Calculated properties

| Crystal | Space group | System | Functional | Result | experiment |
|---|---|---|---|---|---|
| wurtzite AlP | - | - | PBEsol, quasi-harmonic to first order, at constant pressure | constant-pressure heat capacity at room temperature calculated with PBEsol 41.4 J/(mol K) | AlP (F-43m): heat capacity = 42 J/(mol K) (298 K) |
| BaPbCl4 | Pmc21 | - | a learned potential, harmonic, on a structure that the potential relaxed and DFT didn't | ω_upper/ω_lower of the lowest phonon gap (MLIP, 1 if none) 1; vibrational zero-point energy calculated with a machine learning force field 22.8 meV atom⁻¹; vibrational entropy at 298 K from a machine-learning potential 253.2 J/(mol K) | - |
| U3O6F | #12 | - | PET-OMat, harmonic, at constant volume, on a structure that the potential relaxed and DFT didn't | harmonic heat capacity at 298 K by a learned potential 211 J/(mol K) | - |
| B20 ReSi | - | - | PET-OMAD-S (machine-learned potential) | lowest optical phonon frequency at Γ (imaginary shown as negative) 100.7 cm⁻¹; direction-averaged CLTE at room temperature 6.491 ppm/K; Grüneisen coefficient at a temperature of 300 K 1.750; isobaric heat capacity at room temperature 44.58 J/(mol K); third-law entropy at 298.15 K 55.00 J/(mol K) | - |
| ZnBrCl | Pna21 | - | PBEsol, harmonic, at constant volume | vibrational heat capacity at 298 K from PBEsol harmonic phonon calculations 71.1 J/(mol K) | - |
| Zr3Sn | #63 | - | a learned potential, quasi-harmonic to first order, at constant pressure, on a structure that the potential relaxed and DFT didn't | MLIP-predicted specific heat at constant pressure at room temperature 96.8 J/(mol K) | - |
| Ag3Tl7 | #186 | - | a learned potential, quasi-harmonic to first order, at constant pressure, on a structure that the potential relaxed and DFT didn't | MLIP-predicted specific heat at constant pressure at room temperature 258 J/(mol K) | - |
| chalcopyrite CuInTe2 | - | temperature: 300 | self-consistent phonons (a learned potential corrected by r²SCAN, on DFT's structure as the potential relaxed it when warm) | vibrational free energy F_vib at room temperature (SCPH, r²SCAN-corrected ML potential) -55.1 meV atom⁻¹; SCPH phonon entropy Sph(300 K) from an ML potential with an r²SCAN correction 174.0 J/(mol K); temperature above which the structure is dynamically stable by SCPH with a machine-learning potential corrected to r2SCAN 0.0 K; anharmonicity measure σ^A at room temperature without zero-point motion (SCPH, r2SCAN-corrected potential) 0.26 | standard entropy = 180.8 J/(mol K) (298 K, integrated from measured Cp, low-temperature calorimetry) |
| LaCoGe3 | I4mm | element: La | PBEsol, harmonic | upper bound over lower bound of the lowest phononic bandgap from DFT-PBEsol (taken as 1 without a gap) 1; zero-point vibrational energy calculated with PBEsol 30.4 meV atom⁻¹; phonon entropy at 298 K calculated with the PBEsol functional 169.0 J/(mol K); average La vibrational frequency (PBEsol) 112 cm⁻¹; lanthanum mean force constant ⟨F⟩ calculated with PBEsol 113 N/m; one-dimensional root mean square displacement of lanthanum atoms at 0 K (PBEsol) 0.0348 Å | - |
| ScPd2Ga | #225 | - | PET-OMAD-S (machine-learned potential) | lowest optical phonon frequency at Γ (imaginary shown as negative) 94.55 cm⁻¹; direction-averaged CLTE at room temperature 16.30 ppm/K; Grüneisen coefficient at a temperature of 300 K 2.576; isobaric heat capacity at room temperature 99.20 J/(mol K); third-law entropy at 298.15 K 156.40 J/(mol K) | - |
| CaPd2Ge2 | #139 | element: Ge | PBEsol, harmonic, at constant volume | vibrational heat capacity at 298 K from PBEsol harmonic phonon calculations 119.0 J/(mol K) | heat capacity = 123 J/(mol K) (ThCr2Si2-type tetragonal, single crystal, 300 K, relaxation calorimetry) |
| Rh3Zn5 | #62 | - | PET-MAD, harmonic, at constant volume, on a structure that the potential relaxed and DFT didn't | harmonic heat capacity at 298 K by a learned potential 188.8 J/(mol K) | - |
| Li2TbO2 | #139 | - | PBEsol, harmonic, at constant volume | vibrational heat capacity at 298 K from PBEsol harmonic phonon calculations 94.0 J/(mol K) | - |
| Ni2TiS3 | #164 | - | PET-OMat, harmonic (on a structure that the potential relaxed and DFT didn't) | ω_upper/ω_lower of the lowest phonon gap (MLIP, 1 if none) 1.31; vibrational zero-point energy calculated with a machine learning force field 41.1 meV atom⁻¹; vibrational entropy at 298 K from a machine-learning potential 164.4 J/(mol K); harmonic heat capacity at 298 K by a learned potential 134.4 J/(mol K) | - |
| B3 AlSb | - | under 2 GPa | PET-OMAD-S (machine-learned potential) | direction-averaged CLTE at room temperature 1.388 ppm/K; Grüneisen coefficient at a temperature of 300 K 0.189; isobaric heat capacity at room temperature 45.14 J/(mol K); third-law entropy at 298.15 K 65.24 J/(mol K) | AlSb (F-43m) at ambient pressure: Grüneisen parameter = 0.6 (high-temperature value, thermal expansion), heat capacity = 47 J/(mol K) (298 K), standard entropy = 15.53 cal/(mol K) (298 K); AlSb (sphalerite, F-43m) at ambient pressure: linear thermal expansion coefficient = 4.2 10⁻⁶/K (300 K) |
| KP8 | #1 | - | r²SCAN+rVV10, harmonic, at constant volume | harmonic heat capacity CV at 298 K (r2SCAN) 190.8 J/(mol K) | - |
| V3P | #223 | - | PBEsol, quasi-harmonic to first order, at constant pressure, with the electrons' part, if any | constant-pressure heat capacity at room temperature calculated with PBEsol 89.6 J/(mol K) | - |
| zinc-blende BeSe | #216 | - | DFT-PBEsol | direction-averaged CLTE at room temperature 6.846 ppm/K; Grüneisen coefficient at a temperature of 300 K 0.848; isobaric heat capacity at room temperature 39.52 J/(mol K); third-law entropy at 298.15 K 43.14 J/(mol K) | - |
| LiCo4Se4 | #25 | double counting: fixed, kelvin: 600 | PBEsol+DMFT at 600 K with a fixed double counting | magnetic-ion character at the poorer band edge in DMFT, set to 0 if gapless or if a wide band determines the gap 0.0 %; electronic heat capacity coefficient by DMFT 81.9 mJ/(mol K²) | - |
| Ti2SiC | #194 | element: Si | PBEsol, harmonic, at constant volume | vibrational heat capacity at 298 K from PBEsol harmonic phonon calculations 76.4 J/(mol K) | - |
| Li2MgTl | #225 | - | PET-OMAD-S (machine-learned potential) | lowest optical phonon frequency at Γ (imaginary shown as negative) 132.2 cm⁻¹; direction-averaged CLTE at room temperature 33.67 ppm/K; Grüneisen coefficient at a temperature of 300 K 1.560; isobaric heat capacity at room temperature 94.32 J/(mol K); third-law entropy at 298.15 K 130.92 J/(mol K) | - |
| BaSrO2 | P63/mmc | - | a learned potential, harmonic, at constant volume, on a structure that the potential relaxed and DFT didn't | harmonic heat capacity at 298 K by a learned potential 90.4 J/(mol K) | - |
| L12 Pd3Ti | #221 | - | DFT-PBEsol | lowest optical phonon frequency at Γ (imaginary shown as negative) 143.9 cm⁻¹; direction-averaged CLTE at room temperature 10.06 ppm/K; Grüneisen coefficient at a temperature of 300 K 2.295; isobaric heat capacity at room temperature 97.44 J/(mol K); third-law entropy at 298.15 K 132.20 J/(mol K) | - |
| LiCoSe2 | R-3m | - | PET-OMAD-S (machine-learned potential) | lowest optical phonon frequency at Γ (imaginary shown as negative) 154.6 cm⁻¹; direction-averaged CLTE at room temperature 24.25 ppm/K; Grüneisen coefficient at a temperature of 300 K 1.670; isobaric heat capacity at room temperature 96.00 J/(mol K); third-law entropy at 298.15 K 122.76 J/(mol K) | - |